(1 1 0) AlCo3 surface (Fm-3m, No. 225), film thickness 4.0 Å by WC => density of states within about 0.2 eV of the Fermi level 1.183 states/eV per atom, spin polarisation near the Fermi level -54.29 %, largest spin moment on one atom 1.727 μB
La2MgRh3P4 (P-4m2) by r2SCAN meta-GGA => nearest neighbours (Rh–P) 2.35 Å, nearest neighbours (Mg–P) 2.56 Å, nearest neighbours (La–P) 3.15 Å
AlCo2Si2 (P-3m1, No. 164), biaxially strained by +3% in the (0001) plane, cell otherwise fixed by PET-OMat-S (machine-learned potential) => lowest optical phonon at the zone centre (negative if imaginary) 177.3 cm⁻¹
RuGa on top of 6H-SiC(0001) by r²SCAN with HSE06 band edges (remark: this method failed its lab check) => electron barrier 1.05 eV, hole barrier 1.86 eV
CaScAlSiO6 (C2), at 300 K by r2SCAN meta-GGA => frequency below which heat is carried (50%) 82 cm-1, frequency below which heat is carried (90%) 232 cm-1
Pt2Pd7Fe2 (P-1, No. 2) by r2SCAN meta-GGA => bulk modulus 196 GPa
Pt2S3 (R-3m, No. 166), neutral vacant S site (VS) (site 2 of 3), periodic cell with 30 atoms by rVV10 => density of states within about 0.4 eV of the Fermi level 0.362 states/eV per atom
V3CaO8 (C2/m, No. 12) by HSE06 hybrid DFT (remark: the magnetic order is undecided) => largest atomic moment 0.77 μB, magnetisation 0.07 T, lead of parallel spins over the best other order 0.0 meV per magnetic atom
Li2AgAl (F-43m) by r2SCAN meta-GGA => volume 15.4 Å³ per atom [observed: volume = 16.00 Å³/atom (diffraction)]
LaSiTe3 (P21/c, No. 14) by r²SCAN+SOC => valence spin splitting 0.00 meV, valence spin splitting coefficient α 0.00 eV Å, conduction spin splitting 0.00 meV, conduction spin splitting coefficient α 0.00 eV Å
SnPd3 (Pmmn, No. 59) by vdW-DF2 => formation energy -0.32 eV per atom
PdMo5Ta6 (Immm, No. 71) by r2SCAN meta-GGA => unscreened plasma energy of free electrons 4.44 eV, least unscreened plasma energy over polarisations 4.19 eV, lowest plasmon 14.90 eV, plasmonic quality −ε1/ε2 at 633 nm 0.10, sunlight absorbed by an opaque piece 36 %, daylight through a 10 nm film 16 %
PtNi9Ti2 (P4/mmm, No. 123) by r2SCAN meta-GGA => mean interband ε2 from 800 to 2500 nm 54
MgHg3S4 (Amm2, No. 38), shear strain of +1.2% between the [001] and [010] directions by CHGNet 0.3.0 (machine-learned potential) => energy relative to the unstrained cell 0.140 meV/atom, shear stress 0.135 GPa
MgBa3O (Pm-3m, No. 221), biaxially strained by +2% in the (001) plane, cell otherwise fixed by DFT (PBEsol) => lowest optical phonon at the zone centre (negative if imaginary) -52.06 cm⁻¹
SnK4Si7As12 (C2/c, No. 15) by HSE06 hybrid DFT => computed band gap 1.54 eV
cubic Ag2O by HSE06+SOC => undoped Seebeck coefficient (600 K) -305 μV/K, undoped Seebeck coefficient (900 K) -250 μV/K
HgF2 (Pnma, No. 62), uniaxial [100] strain of +1% by r2SCAN meta-GGA (remark: without LO-TO splitting) => highest zone-center phonon frequency 385 cm⁻¹
Ni2TaZr3 (Fmm2, No. 42) by r2SCAN meta-GGA => resistivity times mean free path along worst axis 18.2 ×10⁻¹⁶ Ω m²
PuPtBa2O6 (C2/m, No. 12) by r2SCAN meta-GGA => electron density of states mass 3.6 m_e, effective density of conduction states at 300 K 1.7e+20 per cm³, distance to the next conduction band of its spin 0.04 eV, distance to the conduction bottom of the other spin 1.08 eV, hole mass 0.78 m_e, hole density of states mass 1.5 m_e
C14H15BrO3 (P21, No. 4) by r²SCAN+rVV10 => volume 9.5 Å³ per atom
CrRaF6 (C2/m, No. 12) by r²SCAN+U => effective density of valence states at 300 K 2.9e+20 per cm³, distance to the next valence band of its spin 0.04 eV, distance to the valence top of the other spin 1.27 eV
AlZn4Au3Y2 (P-4m2, No. 115) by r2SCAN meta-GGA => interband ε2 (0.5 eV) 99, interband ε2 (0.75 eV) 46, interband ε2 (1 eV) 29, interband ε2 (1.25 eV) 17, interband ε2 (1.5 eV) 12, interband ε2 (2 eV) 8.6
KGeIO6 (P312) by r2SCAN meta-GGA => gap slope with pressure 57.0 meV/GPa, computed gap slope with log volume -2.72 eV, computed least direct gap slope with log volume -2.78 eV, hydrostatic bulk modulus 47.7 GPa